First-principles data

Within DFT-r2SCAN, Na2CaNbF8 (I-4m2) is found to have a net magnetic moment μ of 0.08 μB per atom.
MnRu2Ti (P4/mmm) was studied in DFT-r2SCAN, where its theoretical density equals 9.109 g/cm3, its average nearest-neighbor distance ⟨dNN⟩ equals 2.623 Å, its unit-cell parameter a equals 4.260 Å, its unit-cell edge length c equals 3.062 Å and its average distance from the Ti site to its 14 nearest neighbors equals 2.797 Å.
The (01-12) surface of GeTeZr2 (R3m) was studied in DFT-r2SCAN, where its γ_surf equals 1.12 J/m2.
Within DFT-r2SCAN, YZr3 (Pmmn) is found to have an interband part of Im ε(ω) at a photon energy of 0.5 eV of 65, an interband part of Im ε(ω) at a photon energy of 0.75 eV of 46, an interband part of Im ε(ω) at a photon energy of 1 eV of 44, an interband part of Im ε(ω) at a photon energy of 1.25 eV of 36, an interband part of Im ε(ω) at a photon energy of 1.5 eV of 33 and an interband part of Im ε(ω) at a photon energy of 2 eV of 28.
Within r2SCAN shifted to the HSE06 gap, C2O6PuRb (C2/c) is found to have a lowest photon energy with direct absorption coefficient α_dir ≥ 1 μm⁻¹ of 3.64 eV, a computed excess of the optical onset over the energy gap of 0.01 eV, a lowest photon energy with direct absorption coefficient α_dir ≥ 10 μm⁻¹ of 5.51 eV, a direct contribution to the absorption coefficient at 589 nm of 0.00 per μm and a maximum theoretical PV efficiency for a 0.5-micrometer-thick absorber (direct absorption only) of 0.5 %.
Within PBEsol+D3(BJ), C20H17N3O3 (P1) (at 0.5 GPa) is found to have a computed direct gap Eg,dir of 2.599 eV.
AgCl8NpTl2 (P2/m) was studied in r2SCAN+U, where its energy above the convex hull equals 81 meV atom⁻¹ and its theoretical density equals 4.55 g/cm3.
Within DFT-r2SCAN, GeN4Ti2 (Fd-3m) is found to have a heat of formation of -1.12 eV/atom.
Within DFT-r2SCAN, SrCF (C2/m) is found to have an rms displacement of Sr along the a axis at 298 K of 0.091 Å, a square root of the b-axis mean-square displacement of Sr at 298 K of 0.095 Å, a r.m.s. amplitude of thermal vibration of Sr along the c-axis at T = 298 K of 0.099 Å, an rms displacement of C along the a axis at 298 K of 0.116 Å, a square root of the b-axis mean-square displacement of C at 298 K of 0.126 Å and a r.m.s. amplitude of thermal vibration of C along the c-axis at T = 298 K of 0.109 Å.
Within DFT-r2SCAN, BaGaIn11 (C2/m) is found to have a DOS at the Fermi level of 0.44 per eV per atom.
Experiment gives Fe3Ge (P63/mmc) a volume of 12.21 Å³/atom (diffraction). Within DFT-r2SCAN, Fe3Ge (Pm-3m) is found to have a volume of 12.3 Å3/atom.
Within DFT-HSE06, an O interstitial in karrooite (MgO5Ti2) is found to have a trap level Et − Ev (0/2−) of 3.17 eV and a trap depth Ec − Et (0/2−) of 1.31 eV.
Within AM05, PdSrZn (P-6m2) is found to have a heat of formation of -0.45 eV/atom.
Cd3HgSeTe3 (R3m) was studied in DFT-r2SCAN, where its lowest optical-branch frequency at the BZ center (negative for an imaginary mode) equals 19.72 cm-1.
spinel CoCr2O4 (Fd-3m) was studied in r2SCAN+U, where its √⟨u²⟩ per Cartesian component for Co at 298 K equals 0.066 Å, its √⟨u²⟩ per Cartesian component for Cr at 298 K equals 0.055 Å and its √⟨u²⟩ per Cartesian component for O at 298 K equals 0.065 Å.
Co3Ir3W2 (Amm2) was studied in r2SCAN+rVV10, where its cell spin magnetic moment equals 11.84 Bohr magnetons and its highest spin moment of any atom equals 1.309 Bohr magnetons.
Within r2SCAN+rVV10 with HSE06 band edges, a substitutional F impurity at the Se site in As4Se8Si (F-43m) (16e site at (0.12, 0.12, 0.12), most favorable growth conditions for the defect) is found to have a defect formation energy of the +1 charge state for EF at the valence band edge of -0.01 eV and a defect formation energy of the -1 charge state for EF at the valence band edge of 1.85 eV.
F9K3Zn2 (P-3m1) was studied in DFT-r2SCAN, where its volume equals 14.2 Å3/atom.
BaLaMgSrTe4 (P2/m) was studied in DFT-PBEsol, where its heat of formation equals -1.43 eV/atom.
Within DFT-r2SCAN, B7Mg3O13S (I-4c2) is found to have an electron DOS effective mass of 5.1 m_e, a 300 K effective density of conduction-band states NC of 2.9e+20 per cm³, a CB1–CB2 separation within the CBM spin channel of 0.00 eV, a hole effective mass of 7.8 m_e, a mdh* of 6.5 m_e and a valence band effective density of states Nv at 300 K of 4.2e+20 per cm³.
Within r2SCAN+rVV10, Ho2O6S (C2/c) is found to have a B0 of 146 GPa.
Within DFT-r2SCAN, LaCo4Si (Cmmm) is found to have a net magnetic moment μ of 0.71 μB per atom.
Within PBEsol+D3(BJ), AlAs6Ga3In2 (Pmm2) is found to have a computed energy gap between occupied and unoccupied states of 0.187 eV.
Hf3TiFe4 (P4/mmm) was studied in DFT-r2SCAN, where its interband part of Im ε(ω) at a photon energy of 0.5 eV equals 56, its interband part of Im ε(ω) at a photon energy of 0.75 eV equals 32, its interband part of Im ε(ω) at a photon energy of 1 eV equals 26, its interband part of Im ε(ω) at a photon energy of 1.25 eV equals 25, its interband part of Im ε(ω) at a photon energy of 1.5 eV equals 22 and its interband part of Im ε(ω) at a photon energy of 2 eV equals 23.
a beryllium silicon nitride (100)/lead zirconate (011) junction was studied in r2SCAN+rVV10 with HSE06 band edges, where its band offset VBM(BeSiN2) − VBM(PbZrO3) equals -0.245 eV and its band offset CBM(BeSiN2) − CBM(PbZrO3) equals 2.72 eV.
Within r2SCAN+U, CuMnO2 (C2/m) (at 600 K) is found to have a phonon frequency at 50% of cumulative κ_lat (grain size 100 nm) of 125 cm-1 and a phonon frequency at 90% of cumulative κ_lat (grain size 100 nm) of 333 cm-1.
TiVW (I4mm) was studied in optB86b-vdW, where its mean density of states in a window of roughly ±0.2 eV centred on EF equals 1.488 states/eV per atom and its Fermi velocity averaged over the Fermi surface equals 3.073 10⁵ m/s.
Within DFT-HSE06, a substitutional Ca impurity at the Al site complexed with interstitial Cu in α-Al2O3 (remark: Ca_Al–Cu_i(+3) may not be converged; shallow levels aren't counted) is found to have a most positive stable net charge of 3 e.
A neutral Ru vacancy in NbRu2Fe (P4/mmm) (32-atom cell) was studied in r2SCAN+rVV10, where its mean density of states in a window of roughly ±0.4 eV centred on EF equals 0.536 states/eV per atom, its near-EF spin polarization equals -21.05 %, its cell spin magnetic moment equals 34.92 Bohr magnetons and its highest spin moment of any atom equals 3.446 Bohr magnetons.
Within r2SCAN+rVV10, Li2Pt2Sn (P-1) is found to have a theoretical density of 11.47 g/cm3, an E_hull (compound itself excluded from the hull) of 35 meV atom⁻¹, an E_coh of 4.41 eV/atom and a DOS at EF of 0.24 per eV per atom.
Within DFT-r2SCAN, CaN8Si6 (Imm2) is found to have a volume of 11.7 Å3/atom.
AgAu2BaZn2 (P-3m1) was studied in DFT-r2SCAN, where its barium electric field gradient (Vzz) equals -9.61 ×10²¹ V/m², its η of the EFG at Ba equals 0.00, its size of the Ba NMR quadrupolar coupling CQ equals 54.9 MHz, its highest Ba NQR frequency equals 27.4 MHz, its silver electric field gradient (Vzz) equals 4.29 ×10²¹ V/m² and its η of the EFG at Ag equals 0.00.